Experimentally, MoP (P-6m2) has a highest zone-centre phonon of 409 cm⁻¹ (single crystal, Raman at room temperature).
Task: estimate the HSE06 hybrid DFT result for MoP (P-6m2, #187) (remark: without LO-TO splitting).
Answer: highest optical phonon frequency at Γ 423 cm⁻¹

Q: What does HSE06 hybrid DFT give for substitutional lanthanum on the mercury site in stannite Cu2HgSnS4?
A: The transition level ε(0/+1) measured from the VBM is 0.69 eV and the transition level ε(0/+1) measured down from the CBM is 0.00 eV.